First-principles data

Within HLE16, PbCaZnS3 (Cmcm) is found to have a computed smallest direct gap of 3.116 eV.

Within WC, the (110) surface of Tl2GeF6 (Fm-3m) (12.0 Å film) is found to have a computed smallest direct gap of 4.776 eV.

Within hybrid DFT (HSE06), GeC (R-3m) (-1% biaxial strain in the (0001) plane) is found to have a computed smallest direct gap of 2.947 eV.

SrO₂ (#63) (uniaxial strain ε = -2% along [100]) was studied in hybrid DFT (HSE06), where its computed smallest direct gap equals 4.810 eV.

Within hybrid DFT (HSE06), ZnSnSSe (#156) is found to have a computed smallest direct gap of 1.697 eV and a hole mass (harmonic mean over directions) of 0.402 m_e.

K2PbZrTe4 (P2/m) was studied in TPSSh, where its computed smallest direct gap equals 0.889 eV.

Within GW (G0W0 from PBEsol), orthorhombic YLaO₃ (-2.4% equibiaxial strain in (001)) is found to have a computed smallest direct gap of 7.343 eV.

Within r2SCAN+D3(BJ), PtZr₂S₄Se₂ (#8) is found to have a computed smallest direct gap of 1.208 eV.

InSbS₂ (#160) was studied in hybrid DFT (HSE06), where its computed smallest direct gap equals 0.869 eV and its hole mass (harmonic mean over directions) equals 0.503 m_e.

ZnCd₅S₅Te (#8) was studied in hybrid DFT (HSE06), where its computed smallest direct gap equals 0.370 eV and its hole mass (harmonic mean over directions) equals 0.310 m_e.

TlCs₄I₄Cl (#79) (uniaxial strain ε = +1.6% along [100]) was studied in DFT (PBEsol), where its computed smallest direct gap equals 3.762 eV.

Within GW (G0W0 from r2SCAN), MgPbS2 (C2/m) is found to have a computed smallest direct gap of 2.508 eV.

Within LAK, Ga₂BAlN₃P (#6) is found to have a computed smallest direct gap of 1.673 eV.

CuIn2SbSe2 (I-4m2) was studied in PBEsol0, where its computed smallest direct gap equals 0.850 eV.

The (110) surface of Ge3C2 (Imm2) (11.4 Å film) was studied in hybrid DFT (HSE06), where its computed smallest direct gap equals 0.688 eV.

GaScN₂ (#10) (-1.2% equibiaxial strain in (100)) was studied in hybrid DFT (HSE06), where its computed smallest direct gap equals 2.529 eV, its energy relative to the unstrained cell equals 4.592 meV/atom and its mean in-plane stress, positive in tension equals -6.032 GPa.

GaAuS₂ (#122) (same cell size and shape as AgGaS₂) was studied in SCAN0, where its computed smallest direct gap equals 1.761 eV.

HgCs₂SiSe₄ (#121) was studied in hybrid DFT (HSE06), where its computed smallest direct gap equals 2.772 eV.

Within HSEsol, HfAgScS₄ (#74) is found to have a computed smallest direct gap of 1.474 eV.

Experimentally, bulk Sc2S3 (Fddd) has a band gap of 2.53 eV (powder, diffuse reflection spectroscopy). Within r2SCAN+D3(BJ), a two-dimensional (2D) nanosheet of Sc₂S₃ (#164) (thickness of 2 layers) is found to have a computed smallest direct gap of 2.646 eV.

NiAs-type MgS was studied in DFT (r2SCAN), where its computed smallest direct gap equals 4.438 eV.

MgCaF₄ (#15) was studied in HISS, where its computed smallest direct gap equals 10.51 eV.

The (112̄0) facet of Cu₂SrSe₂ (#164) (film 4.1 angstroms in thickness) was studied in r2SCAN+D3(BJ), where its computed smallest direct gap equals 1.556 eV.

AlGa₃P₃Sb (#38) (same cell size and shape as Ga₃AlP₃As) was studied in TASK, where its computed smallest direct gap equals 1.146 eV.